Computed values

| Formula | Symmetry | experiment | Method | Remark | Result |
|---|---|---|---|---|---|
| Sr2RhIr3Sn4 | P-4m2, no. 115 | - | r²SCAN | - | plasma energy 3.46 eV; RMS Fermi velocity 4.67 ×10⁵ m/s; resistivity–mean free path product (ρλ) 20.8 ×10⁻¹⁶ Ω m²; minimum plasma energy ħω_p 1.90 eV; maximum plasma energy ħω_p 4.02 eV; ρλ along the most favorable axis 15.5 ×10⁻¹⁶ Ω m² |
| LiVP2O7 | P21 | - | r2SCAN+U and HSE06 | - | elastic modulus c46 -13.5 GPa |
| ZrNi2Si2 | I4/mmm, no. 139 | volume = 13.61 Å³/atom (diffraction) | HSE | - | volume 13.5 Å^3/atom |
| K2NaFe3O6 | Cmc21 | - | r2SCAN+U | - | magnetisation with non-collinear order allowed 0.00 T; resultant moment per magnetic site with spin orientations relaxed 0.00 Bohr magnetons |
| D022 VNi3 | - | - | r²SCAN | - | plasma energy 3.89 eV; RMS Fermi velocity 3.42 ×10⁵ m/s; resistivity–mean free path product (ρλ) 12.0 ×10⁻¹⁶ Ω m²; minimum plasma energy ħω_p 3.88 eV; maximum plasma energy ħω_p 3.91 eV; ρλ along the most favorable axis 11.4 ×10⁻¹⁶ Ω m² |
| Ni2Sc8N8H | C2/m, no. 12 | - | r²SCAN | - | shear modulus 140 GPa; elastic modulus (E) 341 GPa |
| Cd3AsI2Br | Pm, no. 6 | - | r2SCAN+rVV10 | without LO-TO splitting | ω_max(Γ) 249 cm⁻¹ |
| RhPt2Ga2 | P-3m1, no. 164 | - | r²SCAN | - | electronic DOS at the Fermi energy 0.19 per eV per atom |